1. YO (Fddd, #70): r²SCAN G 39.5 GPa, Young's modulus E 101 GPa, ν 0.28, theoretical density 4.30 g/cm3, hydrostatic bulk modulus 67.9 GPa, universal anisotropy 0.83
2. Co4Fe3Ge (Im-3m, #229): r²SCAN G 110 GPa, Young's modulus E 279 GPa
3. B2 AlNi: r²SCAN G 85 GPa, Young's modulus E 220 GPa; vs measured: shear modulus = 71.5 GPa (B2, 298 K), Young's modulus = 184 GPa (single crystal, aggregate average of measured single-crystal constants)
4. MoW4O12 (P1, #1): r²SCAN+U G 97 GPa, Young's modulus E 244 GPa
5. VHoB4 (Pbam, #55): r²SCAN G 208 GPa, Young's modulus E 475 GPa, ν 0.14, theoretical density 7.26 g/cm3, hydrostatic bulk modulus 218 GPa, universal anisotropy 0.16
6. InCo2Ge (Fm-3m, #225): r²SCAN G 16 GPa, Young's modulus E 47 GPa
7. Ca5Ag2In (I4/mcm): r²SCAN G 15.4 GPa, Young's modulus E 39.9 GPa, ν 0.29, theoretical density 3.63 g/cm3, hydrostatic bulk modulus 32.2 GPa, universal anisotropy 0.45
8. NiCoZr6 (Amm2, #38): r²SCAN G 38.0 GPa, Young's modulus E 102 GPa, ν 0.34, theoretical density 6.97 g/cm3, hydrostatic bulk modulus 107 GPa, universal anisotropy 0.15
9. Mn3Co2Ge3 (P63/mcm): r²SCAN G 56 GPa, Young's modulus E 148 GPa
10. GaZn2IrSr (P4/mmm, #123): r²SCAN G 26.1 GPa, Young's modulus E 71.0 GPa, ν 0.36, theoretical density 7.19 g/cm3, hydrostatic bulk modulus 83.5 GPa, universal anisotropy 54
11. Mo3Nb4Ti (Pmmm, #47): r²SCAN G 59.8 GPa, Young's modulus E 163 GPa, ν 0.36, theoretical density 8.72 g/cm3, hydrostatic bulk modulus 200 GPa, universal anisotropy 0.71
12. MoV15C8 (Cm, #8): r²SCAN G 111 GPa, Young's modulus E 288 GPa
13. Ca2ZnGa3 (Cm): r²SCAN G 42 GPa, Young's modulus E 102 GPa
14. SrRh2Sn2 (P4/nmm): r²SCAN G 30.6 GPa, Young's modulus E 83.2 GPa, ν 0.36, theoretical density 7.95 g/cm3, hydrostatic bulk modulus 99.7 GPa, universal anisotropy 0.18
15. LaIrZn2 (Cmcm): r²SCAN G 21.7 GPa, Young's modulus E 59.6 GPa, ν 0.37, theoretical density 9.68 g/cm3, hydrostatic bulk modulus 70.8 GPa, universal anisotropy 6.2
16. CsCl-type FeSi: r²SCAN G 138 GPa, Young's modulus E 355 GPa, ν 0.28, theoretical density 6.87 g/cm3, hydrostatic bulk modulus 273 GPa, universal anisotropy 0.33; vs measured: bulk modulus = 225 GPa (powder, experimental equation of state to 67 GPa); FeSi (P213): shear modulus = 116.5 GPa (ultrasonic interferometry with synchrotron X-rays), Young's modulus = 310 GPa, density = 6.18 g/cm³
17. Ag3MgSr2As4 (P-4m2, #115): r²SCAN G 24.4 GPa, Young's modulus E 64.9 GPa, ν 0.33, theoretical density 6.05 g/cm3, hydrostatic bulk modulus 64.3 GPa, universal anisotropy 0.23
18. CaLa2Sn (P4/mmm): r²SCAN G 23.0 GPa, Young's modulus E 57.5 GPa, ν 0.25, theoretical density 5.64 g/cm3, hydrostatic bulk modulus 38.4 GPa, universal anisotropy 1.1
19. Zn3Be12Cu8Zr2Sc4 (I4/mmm, #139): r²SCAN G 88 GPa, Young's modulus E 213 GPa
20. Al4Ag5 (P-1, #2): r²SCAN G 45.1 GPa, Young's modulus E 118 GPa, ν 0.31, theoretical density 7.28 g/cm3, hydrostatic bulk modulus 106 GPa, universal anisotropy 0.29
21. Rb2(H3PO4)(SeO4) (Pc): r²SCAN G 9.7 GPa, Young's modulus E 25.6 GPa, ν 0.32, theoretical density 3.12 g/cm3, hydrostatic bulk modulus 22.6 GPa, universal anisotropy 1.4
22. CrAu2 (C2/m): r²SCAN G 39.5 GPa, Young's modulus E 108 GPa, ν 0.36, theoretical density 14.7 g/cm3, hydrostatic bulk modulus 131 GPa, universal anisotropy 2.7
23. IrY4SeS2 (P2/m, #10): r²SCAN G 40.8 GPa, Young's modulus E 104 GPa, ν 0.28, theoretical density 6.24 g/cm3, hydrostatic bulk modulus 78.2 GPa, universal anisotropy 0.68
24. Mn2Si (Pnma, #62): r²SCAN G 73.8 GPa, Young's modulus E 189 GPa, ν 0.28, theoretical density 6.17 g/cm3, hydrostatic bulk modulus 140 GPa, universal anisotropy 1.3; vs measured: Mn2Si (phase not stated): density = 6.2 g/cm³ (288 K)